At the r²SCAN level, manganese distannide (I4/mcm) shows a total magnetic moment per atom of 0.00 Bohr magnetons per atom.

At the r2SCAN+rVV10 level, Cl6 Cs1 Na1 Te1 (P312) shows a hole effective mass in the ab plane of 32 m_e and a m*h,∥c of 10 m_e.

At the r²SCAN level, hafnium gallium phosphide (Hf2GaP) (Cmcm) shows a crystallographic density Dx of 10.43 g/cm3, an average nearest-neighbor distance of 2.524 Å, a lattice constant a of 3.820 Å, a lattice constant b of 20.29 Å, a c of 3.759 Å and an average distance from the Hf site to its first coordination shell of 2.723 Å.

At the r2SCAN+U level, a random alloy of Mo0.25Rh0.75O2 (P42/mnm) shows a mean Mo–O NN distance of 1.97 Å and a mean Rh–O NN distance of 1.98 Å.

At the AM05 level, Ga1 Ge1 O3 (P-31m) (remark: doubtful: it includes the strain energy of another functional's geometry) shows a formation energy from the elements of -1.63 eV/atom.

According to r²SCAN, the Ni-Ir-Cu compound Ni7Ir2Cu2 (P-1) has a cell volume per atom of 11.5 Å3/atom.

According to r2SCAN + spin-orbit coupling, p-type carriers in La1 O12 Sb5 (R-3m) has a thermopower at 900 K for a doping level of 1e+18 cm⁻³ of 813 μV/K, a thermopower at 900 K for a doping level of 1e+19 cm⁻³ of 614 μV/K, a thermopower at 900 K for a doping level of 1e+20 cm⁻³ of 416 μV/K and a thermopower at 900 K for a doping level of 1e+21 cm⁻³ of 218 μV/K.

At the r2SCAN+U level, potassium lithium nickel chloride (K2LiNiCl6) (R-3m) shows a Ni 3d PDOS at EF (states/eV/Ni atom) of 0.35 and a Cl 3p PDOS at EF (states/eV/Cl atom) of 0.36.

At the r2SCAN+rVV10 level, PtAsSe4 (C2/m) shows a ħω_p (intraband, unscreened) of 2.47 eV, a lowest principal unscreened plasma frequency of 1.54 eV, a lowest plasmon energy of 20.65 eV, an interband transition threshold of 0.44 eV, a percentage of solar radiation absorbed by an opaque slab of 56 % and a visible transmittance T_vis at a film thickness of 10 nm of 28 %.

At the r2SCAN+rVV10 level, Ca15Bi32SnO64 (C2/m) shows a crystallographic density Dx of 7.37 g/cm3, an energy relative to competing phases of 47 meV atom⁻¹ and an atomization energy per atom of 4.53 eV/atom.

At the HSE level, Cd1 S1 Se1 Zn1 (R3m) shows a calculated band gap of 1.63 eV. In the lab, Cd0.5Zn0.5S0.5Se0.5 (wurtzite, P63mc) shows a band gap of 2.45 eV (film, 300 K, optical transmission).

At the r²SCAN level, CdMg3ZnS2Te3 (Cm) shows a lowest q = 0 optical phonon frequency ν_opt (minus sign if imaginary) of 46.15 cm⁻¹, a mean high-frequency relative permittivity of 5.418 and a direction-averaged n(0) of 2.328.

At the r²SCAN level, the Nb-Ru-Ir-Zn compound NbRuIrZn (F-43m) shows an average partial charge on niobium by Bader partitioning of 1.50 e, an average partial charge on ruthenium by Bader partitioning of -0.59 e, an average partial charge on iridium by Bader partitioning of -1.29 e and an average partial charge on zinc by Bader partitioning of 0.39 e.

According to HSE, Al3 As1 P6 Sb4 (R3m) has a calculated band gap of 0.00 eV.

According to r²SCAN, CaMgPb2P4 (Aem2) has a formation energy from the elements of -0.25 eV/atom.

According to r²SCAN, the Ru-Rh compound Ru5Rh7 (Cmmm) has a reflectance at a wavelength of 450 nm of 77 %, a reflectance at a wavelength of 550 nm of 80 %, a reflectance at a wavelength of 633 nm of 81 % and a reflectance at a wavelength of 650 nm of 81 %.

According to r²SCAN, calcium vanadium nitride (Ca3VN3) (Cmcm) (evaluated at temperature T = 600 K) has a 3rd-order/2nd-order force ratio in percent for thermal displacements with classical statistics of 21, a 100 × τ_4ph⁻¹/τ_total⁻¹ for heat-carrying modes of 17 and a Wigner coherence term as a percentage of total κL of 14.

At the r²SCAN level, B2 Cu1 O6 Pb2 (P2_1/c) shows an absolute local spin moment on Cu including SOC of 0.67 μ_B and a net spin moment μS from a spin-orbit calculation of 1.00 μB per formula unit.

According to r²SCAN, τ-manganese aluminum ((110) biaxial strain, ε = -1.6%) has a lowest q = 0 optical phonon frequency ν_opt (minus sign if imaginary) of 276.9 cm⁻¹.

At the r2SCAN+rVV10 with HSE06 band edges level, bismuth on the indium site (Bi_In) in bismuth indium telluride (BiIn3Te6) (P2_1/m) (Wyckoff position 2e (0.85, 0.25, 0.31), at the chemical potential limit most favorable to the defect) (remark: further charges may be stable) shows a formation energy in the 0 charge state with the Fermi level at the valence band maximum of 0.00 eV.

According to r2SCAN+rVV10, the Ba-Bi compound BaBi5 (Immm) has a ρλ figure of merit along the worst transport axis of 19.3 ×10⁻¹⁶ Ω m².

At the r²SCAN level, AlPSe2S2 (P222) shows a total magnetic moment per atom of 0.00 Bohr magnetons per atom.

At the r2SCAN+rVV10 level, sodium iridium selenide (NaIrSe2) (R-3m) shows a crystallographic density Dx of 7.69 g/cm3, an energy relative to competing phases of 28 meV atom⁻¹ and an atomization energy per atom of 4.24 eV/atom.

According to GGA-PBEsol, Lu3InS6 (R3) has a K0 of 80 GPa.

According to r2SCAN+U, barium nickel fluoride (Ba2Ni3F10) (C2/m) has an rms displacement of F along the a axis at 298 K of 0.109 Å, a root-mean-square displacement of fluorine atoms along b at 298 K of 0.116 Å and an rms thermal displacement of F atoms parallel to c at 298 K of 0.115 Å.

According to HSE, Ca1 Ge1 O8 P2 (C2/m) has a cell volume per atom of 11.7 Å3/atom. As measured, Ca1 Ge1 O8 P2 (C2/c) has a volume of 11.48 Å³/atom (293 K, diffraction).

According to r²SCAN, niobium cobalt phosphide (Nb2CoP) (P2_1/m) has an average Bader volume of Nb of 14.0 Å³, an average Bader volume of Co of 13.6 Å³ and an average Bader volume of P of 16.3 Å³.

At the r²SCAN level, the Sr-Pd-Zn compound Sr4Pd2Zn (Cm) shows a palladium 4d occupation number per atom of 9.7, an EF-referenced center of mass of the occupied Pd 4d partial DOS of -2.78 eV, a zinc 3d occupation number per atom of 10 and an EF-referenced center of mass of the occupied Zn 3d partial DOS of -7.41 eV.

At the GW (G₀W₀@HSE06) level, Ge1 S1 Se1 (P-4m2) (2/2 superlattice) shows a median optical excitation energy of 7.130 eV.

At the r²SCAN level, O12 Pt1 Te3 Tl2 (R-3m) shows a convex hull distance ΔE_hull of 0.0 meV atom⁻¹, an atomization energy per atom of 3.79 eV/atom, a crystallographic density Dx of 7.59 g/cm3 and a formation energy per atom including spin-orbit coupling of -0.947 eV/atom.

At the r2SCAN+rVV10 level, C4H32N2O20P4Zn (P-1) shows a magnitude of CQ(Zn) of 8.60 MHz and a highest NQR transition frequency for Zn of 2.51 MHz.

According to r²SCAN, rutile tantalum(IV) oxide (P4_2/mnm) has a ρλ figure of merit along the worst transport axis of 22.7 ×10⁻¹⁶ Ω m².